HSE run on C₁₀H₈CoN₈O₂ in P1̄, No. 2 finished: calculated energy gap = 2.9 eV
HSE run on HgBe₄STe₄ in R3m, No. 160 finished: calculated energy gap = 1.1 eV
HSE run on KSm(SO₄)₂ in P1̄, No. 2 (remark: 4f levels left out) finished: calculated energy gap = 7.5 eV
HSE run on Gd₂AgZn in P4/mmm, No. 123 finished: calculated energy gap = 0.0 eV
DFT-LDA run on Si₂Ge in P4₃2₁2, No. 96 finished: calculated energy gap = 1.0 eV
DD-RSH-CAM with spin-orbit coupling run on rhombohedral Cs₄PbBr₆, on the r2SCAN+rVV10 structure finished: calculated energy gap = 5.5 eV; vs measured: optical gap 3.6 eV (powder, 295 K, diffuse reflectance)
HSE run on Mg₃MoN₄ in P1̄, No. 2 finished: calculated energy gap = 2.7 eV
HSE run on Li₃Sm₂TmSe₆ in C2/m, No. 12 (remark: 4f levels left out) finished: calculated energy gap = 2.3 eV
HSE run on FeCoNi₃ in Imm2, No. 44 finished: calculated energy gap = 0.0 eV
HSE run on RbErS₂ in R3̄m, No. 166, +2% uniaxial strain along [1-100] (remark: doubtful: the k-points may have missed a band edge, or a crossing of bands) finished: calculated energy gap = 3.3 eV
HSE run on SrAl2As2 in P63/mmc finished: calculated energy gap = 0.7 eV
HSE run on SrBi₂TiO₆ in R3, No. 146 finished: calculated energy gap = 4.0 eV
MS-PBEl run on In₃Al₃P₅Bi in Cm, No. 8 finished: calculated energy gap = 0.7 eV
r²SCAN run on NbAsO₄ in Pna2₁, No. 33 finished: calculated energy gap = 3.3 eV
HSE run on YScIn2N4 in Pmm2, -2% uniaxial strain along [001] finished: calculated energy gap = 2.6 eV
DD-RSH-CAM run on NaAgTiF6 in P312 finished: calculated energy gap = 8.6 eV
HSE run on Sr₂MgWO₆ in P2₁/c, No. 14 finished: calculated energy gap = 4.5 eV; vs measured: Sr2MgWO6 (I4/m): optical gap 3.6 eV (onset of absorption, approximate)
HSE run on ordered Sr₀.₅Ca₀.₅LiSn in P3̄m1, No. 164 finished: calculated energy gap = 0.0 eV
HSE run on ordered Hg₀.₇₅Zn₀.₂₅F in P2₁/c, No. 14 finished: calculated energy gap = 1.5 eV
r²SCAN run on Sr₄Pd₄Al in P4₂/n, No. 86 finished: calculated energy gap = 0.0 eV
HISS run on PbGeP2 in I-42d finished: calculated energy gap = 0.3 eV
vdW-DF3-opt2 run on YZnSn2 in P4/nmm, +3.6% uniaxial strain along [100] finished: calculated energy gap = 0.0 eV
r²SCAN run on Ca₂Pd₂Sn in C2/c, No. 15 finished: calculated energy gap = 0.0 eV
r2SCAN+rVV10 run on Cs₂HgGeTe₄ in Fddd, No. 70 finished: calculated energy gap = 0.9 eV